Y2W2O7 in C2/m
functional: r²SCAN+U, with HSE06's ε∞
static dielectric constant: 23.3

gurimite (barium orthovanadate)
functional: r²SCAN
static dielectric constant: 19.4
observed: static permittivity 13 (ceramic, at microwave frequency)

Ba2SnF8 in C2/m
functional: r²SCAN
static dielectric constant: 6.5

Rb2NaRhI4Br2 in C2/m, at p = 4 GPa
functional: PBEsol
remark: doubtful
static dielectric constant: 10.2

BaAu2F8 in I-4
functional: r²SCAN
static dielectric constant: 5.9

K2HfH6 in P-62m, (0001)-plane biaxial strain: +1%
functional: r²SCAN
static dielectric constant: 7.0

RbCuF6 in R-3
functional: PBEsol
remark: doubtful
static dielectric constant: 6.4

CoTiV4O12 in C2
functional: r²SCAN+U and HSE06
static dielectric constant: 23.4

RbZnAs in P63/mmc, fixed KZnAs cell
functional: PBEsol
remark: doubtful
static dielectric constant: 15.5

Na2CuGaF6 in C2/m
functional: PBEsol
static dielectric constant: 5.0

Ba4Hf3O10 in I4/mmm, at p = 8 GPa
functional: PBEsol
static dielectric constant: 31.7

MgWF6 in R-3
functional: r²SCAN+U and HSE06
static dielectric constant: 5.0

X2-yttrium monosilicate in C2/c
functional: r²SCAN0
static dielectric constant: 10.2
observed: static permittivity 9.8 (least principal value, infrared generalized ellipsometry)

NaBeP in P4/nmm
functional: r²SCAN
static dielectric constant: 11.9

Ba4Hf3PbO12 in P4/mmm
functional: r²SCAN
remark: doubtful: two programs disagree under PBEsol
static dielectric constant: 38.6

BaSr2CaSe4 in P2/m
functional: r²SCAN
static dielectric constant: 12.3